crystal	space group	case	functional	remark	magnetic moment [Bohr magnetons per atom]	lab value
CsInSBr2	P21/c	-	r2SCAN+rVV10	-	0.00	-
tetragonal Ga$_2$TeS$_2$	I4$_1$md	-	HSE06+D3	-	0.00	-
Ca2AuN	Cmcm	-	PBE	-	0.00	-
monoclinic Ca$_2$BeN$_2$	C2/m	-	r2SCAN+rVV10	-	0.00	-
tetragonal CdGa$_2$S$_4$	I$\bar{4}$	-	HSE06+D3	-	0.00	-
BaAu2O4	Cmmm	-	r²SCAN	-	0.00	-
BaHfSiO5	C2/c, monoclinic	-	r²SCAN	-	0.00	-
tetragonal Fe$_2$O(PO$_4$)	I4$_1$md	-	HSE06	-	0.00	-
KYBe4N4	I4/mcm, tetragonal	-	r2SCAN+rVV10	-	0.00	-
HoPO4	I41/amd	-	r²SCAN	4f moments left out	0.00	-
tetragonal ThIrP	I4$_1$md	-	r²SCAN	-	0.00	-
orthorhombic HfZrV$_2$N$_4$	Cmmm	on the lattice of HfZrTi2N4	PBEsol	-	0.30	-
quadruple perovskite LaCu$_3$Fe$_4$O$_{12}$	-	-	PBE	-	0.55	-
orthorhombic Hf$_2$Zr$_3$Ir$_3$H	Cmcm	-	r²SCAN	-	0.00	-
VS$_2$	-	2D sheet, two layers, parallel, S over V	LDA	-	0.00	-
monoclinic Na$_3$Mn$_2$Cl$_5$F$_2$	C2/m	-	r2SCAN+U	-	0.00	-
tetragonal NbPt$_3$	I4/mmm	-	PBE	-	0.00	-
rhombohedral Sc(IO$_3$)$_3$	R$\bar{3}$	-	r2SCAN+rVV10	-	0.00	-
rhombohedral Li$_2$Cr$_2$Si$_2$O$_{11}$	R3	-	r²SCAN	-	0.00	-
tetragonal AgCu$_2$TaSe$_4$	P$\bar{4}$2m	-	r2SCAN+rVV10	-	0.00	-
trigonal Mn$_4$FeGe$_3$	P$\bar{3}$1m	-	PBE	-	1.62	Mn0.8Fe0.2Ge0.6 (alloy, P63/mcm): saturation moment per atom = 1.469 μB (saturation moment per metal atom)
cubic Ir$_3$Pb$_7$	Im$\bar{3}$m	-	r²SCAN	-	0.00	-
Cs3SbO3	P63	-	r2SCAN+rVV10	-	0.00	-
Rh2GeTe2	P63/mmc	-	r2SCAN+rVV10	-	0.00	-
BaMg3Se4	P-3m1	-	r²SCAN	-	0.00	-
rhombohedral MnHfTe$_3$	R$\bar{3}$	-	r2SCAN+rVV10	-	0.00	-
trigonal BiSbCl$_6$	P3	-	HSE06+D3	-	0.00	-
BaOs$_4$Sb$_{12}$ skutterudite	-	-	r²SCAN	-	0.00	-
KInSnTe4	I222	-	r2SCAN+rVV10	-	0.00	-
orthorhombic Mg$_3$Ti$_2$B$_{10}$	Cmmm	-	r²SCAN	-	0.00	-
trigonal LaAuCdAs$_2$	P3m1	-	r2SCAN+rVV10	-	0.00	-
BaSrBe2O(BO3)2	P312	-	r2SCAN+rVV10	-	0.00	-